## ScOF (scandium oxyfluoride) [Pnma]
DFT (r2SCAN) results
V/N: 11.1 Å³/atom
measured: ScOF (P21/c): volume 11.46 Å³/atom (diffraction)

## cesium potassium plutonium fluoride (CsKPuF6) [P-31c]
DFT (r2SCAN) results
formation enthalpy: -3.51 eV atom⁻¹